Computed values

Task: estimate the DFT (PBEsol) result for HfTi3Pb2 in P-3m1 (on the lattice of HfTi3Sn2) (remark: doubtful: the average over energy may be far from the value at the Fermi level itself, and can even change the other way).
Answer: near-Fermi-level density of states (DOS, window half-width ≈ 0.4 eV) 0.957 states/eV per atom

Task: estimate the r2SCAN+rVV10 result for F-43m BeS(100) grown on Cmcm SnSe(010).
Answer: interfacial work of separation 0.55 J m⁻², minimum interfacial distance 2.30 Å and potential step due to the interface dipole 1.38 eV

Task: estimate the r2SCAN meta-GGA result for Cr3CoAs4 in P2/m.
Answer: PDOS(E_F) of chromium 3d orbitals per eV per atom of Cr 0.41, PDOS(E_F) of cobalt 3d orbitals per eV per atom of Co 0.69, PDOS(E_F) of arsenic 4s orbitals per eV per atom of As 0.025 and PDOS(E_F) of arsenic 4p orbitals per eV per atom of As 0.25

Q: What does r2SCAN with HSE06 band edges give for Ge vacancy in Ca2Ge7O16 in P-4b2 (site 2d at 0 0.5 0.5) (remark: further charges may be stable)?
A: The zero-phonon transition energy for electron capture by the q = +1 defect is 3.47 eV, the d_FC (electron capture, initial charge state +1) is 1.02 eV, the ⟨ħω⟩ (e⁻ capture, initial q = +1) is 96 meV, the lower-bound Huang-Rhys factor for capture of an electron by the defect with charge +1 is 10.7, the classical NMP barrier (e⁻ capture, initial charge state +1) is 1.47 eV and the PL band maximum ħω_max for radiative capture of a CBM electron in charge state +1 is 2.45 eV.

Q: What does r2SCAN meta-GGA give for Ti4SiN3 in P6_3/mmc?
A: The shear modulus of elasticity is 149 GPa and the E is 368 GPa.

Q: What does r2SCAN meta-GGA give for the 99Ru Mössbauer spectrum of TlRu2O8 in C2/m?
A: The δ_IS (Ru, rel. to Ru metal) is 0.89 mm/s, the ruthenium nuclear quadrupole coupling e²Qq is -0.21 mm/s, the electric field gradient V_zz at Ru is -2.77 ×10²¹ V/m² and the η_Q(Ru) is 0.66.

Task: estimate the DFT (PBEsol) result for CaHf3N4 in Cmmm.
Answer: theoretical energy band gap 0.00 eV

Task: estimate the r2SCAN meta-GGA result for Pd4GaAl3 in R-3m.
Answer: plasma energy 7.92 eV, Fermi velocity v_F (rms) 10.8 ×10⁵ m/s, resistivity–mean free path product (ρλ) 8.60 ×10⁻¹⁶ Ω m², ħω_p,min 7.74 eV, maximum plasma frequency 8.01 eV and product of resistivity and electron mean free path along the most favourable axis 8.39 ×10⁻¹⁶ Ω m²

Q: What does r2SCAN meta-GGA give for Ba2PdAu in P4/mmm?
A: The imaginary part of the dielectric constant due to interband transitions at 3 eV is 8.1 and the imaginary part of the dielectric constant due to interband transitions at 5 eV is 6.5.

Task: estimate the r2SCAN meta-GGA result for Zr3ZnB in Cmcm.
Answer: ΔE_f -0.37 eV atom⁻¹

Q: What does r2SCAN+U give for langasite-type Ba3Fe3NbSi2O14?
A: The average volume of barium atoms by Bader partitioning is 24.3 Å3, the average volume of iron atoms by Bader partitioning is 9.2 Å3, the average volume of niobium atoms by Bader partitioning is 8.8 Å3, the average volume of silicon atoms by Bader partitioning is 2.9 Å3 and the average volume of oxygen atoms by Bader partitioning is 15.7 Å3.

Q: What does r2SCAN+rVV10 give for CuS in R-3m?
A: The average volume per atom is 16.6 Å³ per atom.
In experiments on CuS (P63/mmc), the volume is 16.96 Å³/atom (295 K, diffraction).

Q: What does r2SCAN meta-GGA give for Sr3Ag2Fe2O5Se2 in I4/mmm?
A: The splitting between the top valence band and the next same-spin band is 0.00 eV.

Q: What does RPBE give for a (11-21) slab of Pd6SnSi2 in P-6?
A: The RPBE-calculated oxygen adsorption energy ΔE_O* is 0.36 eV, the energy of adsorption of CO (GGA-RPBE) is -1.13 eV and the O adsorption energy minus CO adsorption energy (RPBE) is 1.49 eV.

Q: What does r2SCAN+rVV10 give for Fm-3m NaI(100) grown on Pm-3m SrZrO3(100)?
A: The interfacial work of separation is 0.518 J m⁻², the minimum interfacial distance is 2.33 Å and the potential step due to the interface dipole is 0.517 eV.

Q: What does DFT (PBEsol) give for ZrRhPdAl in F-43m?
A: The minimum optical phonon frequency ω_min at the Γ point (imaginary modes negative) is 95.46 cm⁻¹.

Q: What does r2SCAN meta-GGA give for MgSe2O7 in P-1 (300 K)?
A: The cubic-to-harmonic force ratio in percent at classical thermal displacements is 15.

Task: estimate the r2SCAN meta-GGA result for Na2HgGeO4 in I-4.
Answer: ΔE_f -1.52 eV atom⁻¹

Q: What does r2SCAN meta-GGA give for Mg4Rh2AgAu in R-3m (remark: elastically unstable)?
A: The elastic tensor component C11 is 171 GPa, the elastic tensor component C12 is 86.0 GPa, the elastic tensor component C13 is 58.5 GPa, the elastic tensor component C33 is 198 GPa, the elastic tensor component C44 is 15.4 GPa and the elastic tensor component C14 is -38.2 GPa.

Q: What does r2SCAN+rVV10 give for Rb2DyTmSe4 in P2/m?
A: The average electron effective mass is 0.52 m_0.

Task: estimate the r2SCAN meta-GGA result for Ta3NbPt in P21/m.
Answer: PDOS(E_F) of tantalum 5d orbitals per eV per atom of Ta 0.62, PDOS(E_F) of niobium 4d orbitals per eV per atom of Nb 0.57 and PDOS(E_F) of platinum 5d orbitals per eV per atom of Pt 0.25

Task: estimate the r2SCAN+rVV10 result for Tl3HBr4 in Pmn2_1.
Answer: electric field gradient V_zz at H 0.57 ×10²¹ V/m², η_Q(H) 0.01, magnitude of e²qQ/h at the H site 0.039 MHz and maximum hydrogen nuclear quadrupole resonance (NQR) frequency 0.029 MHz

Q: What does HSE06 with spin–orbit coupling give for antiperovskite Ca3SnO in Pm-3m?
A: The electrical conductivity per relaxation time σ/τ of the undoped material at 300 K is 0.014 ×10¹⁸ per Ω m s, the electrical conductivity per relaxation time σ/τ of the undoped material at 600 K is 0.36 ×10¹⁸ per Ω m s and the electrical conductivity per relaxation time σ/τ of the undoped material at 900 K is 1.3 ×10¹⁸ per Ω m s.

Task: estimate the r2SCAN shifted to the HSE06 gap result for Ca4Ce3PuN8 in R-3m.
Answer: theoretical energy difference ΔE (absorption onset minus band gap) 0.05 eV, absorption threshold for vertical transitions at α = 10 μm⁻¹ 2.34 eV, direct contribution to the absorption coefficient at 589 nm 8.0 per μm and theoretical maximum power conversion efficiency of a 0.5 μm thick solar cell from direct absorption 25.6 %